PBEsol+DMFT run on lithium cobalt silicide (LiCo2Si) (Fm-3m, #225) finished: Sommerfeld constant = 4.736 mJ/(mol K²)
PBEsol+DMFT run on ZrTiVN4 (Cmc21) finished: Sommerfeld constant = 5.789 mJ/(mol K²)
PBEsol+DMFT run on Ca2Rh3Zn (R-3m) finished: Sommerfeld constant = 9.372 mJ/(mol K²)
PBEsol+DMFT run on calcium lutetium palladium phosphide (Ca2LuPd7P3) (I-4m2, #119) finished: Sommerfeld constant = 11.15 mJ/(mol K²)
PBEsol+DMFT run on SnTiCo2Cu2Se8 (C2/m, #12) finished: Sommerfeld constant = 8.47 mJ/(mol K²)
PBEsol+DMFT run on NbW intermetallic (Cmmm, #65), (010) slab, 4.5 Å thick film finished: Sommerfeld constant = 7.114 mJ/(mol K²)
PBEsol+DMFT run on ZrCo7 intermetallic (Fm-3m, #225) finished: Sommerfeld constant = 73.976 mJ/(mol K²)
PBEsol+DMFT run on ZrCo6P4 (P-6m2) finished: Sommerfeld constant = 24.90 mJ/(mol K²)
PBEsol+DMFT run on RhNiCu4 intermetallic (P4/mmm, #123), (110) slab, 5.4 Å thick film finished: Sommerfeld constant = 49.662 mJ/(mol K²)
PBEsol+DMFT run on FeAl intermetallic (Imma, #74) finished: Sommerfeld constant = 24.30 mJ/(mol K²)
PBEsol+DMFT run on Fe2Mn2ZrHfP4 (C222, #21) finished: Sommerfeld constant = 16.90 mJ/(mol K²)
PBEsol+DMFT run on TiMo5IrAg intermetallic (Pmm2, #25) finished: Sommerfeld constant = 26.024 mJ/(mol K²)
PBEsol+DMFT run on Co4Ni3Cu (P2/m), +1% uniaxial strain along [010] finished: Sommerfeld constant = 142.56 mJ/(mol K²)
PBEsol+DMFT run on RuIr2Co2 intermetallic (P-3m1, #164), (10-10) slab, 6.9 Å thick film finished: Sommerfeld constant = 82.65 mJ/(mol K²)
PBEsol+DMFT run on CaPdNiP2 (I-4m2), +3.6% uniaxial strain along [001], other dimensions held finished: Sommerfeld constant = 6.745 mJ/(mol K²)
PBEsol+DMFT run on L12 Ni3Sn (Pm-3m) finished: Sommerfeld constant = 9.204 mJ/(mol K²); vs experimental value: Ni3Sn (P63/mmc): Sommerfeld coefficient = 9 mJ/(mol K²) (from the heat capacity, on a polycrystal)
PBEsol+DMFT run on Rh3NiGa2 intermetallic (P-3m1, #164) finished: Sommerfeld constant = 27.036 mJ/(mol K²)
PBEsol+DMFT run on CrC (Fm-3m), -0.8% biaxial strain in the (110) plane finished: Sommerfeld constant = 9.696 mJ/(mol K²)
PBEsol+DMFT run on IrRhNi2 intermetallic (I-4m2, #119), (100) slab, 5.4 Å thick film finished: Sommerfeld constant = 24.464 mJ/(mol K²)
PBEsol+DMFT run on niobium chromium boride (NbCrB3) (Amm2, #38), m/n superlattice, m = 1, n = 1 finished: Sommerfeld constant = 11.725 mJ/(mol K²)
PBEsol+DMFT run on tantalum vanadium nitride (Ta3VN3) (Fmm2, #42) finished: Sommerfeld constant = 14.546 mJ/(mol K²)
PBEsol+DMFT run on Ir2PdGa intermetallic (P4/mmm, #123) finished: Sommerfeld constant = 6.856 mJ/(mol K²)
PBEsol+DMFT run on NbSiP (P4/nmm, #129), sheared by +4.5% between the [001] and [110] axes finished: Sommerfeld constant = 1.167 mJ/(mol K²)
PBEsol+DMFT run on vanadium platinum sulfide (VPt2S6) (P-3m1, #164) finished: Sommerfeld constant = 37.017 mJ/(mol K²)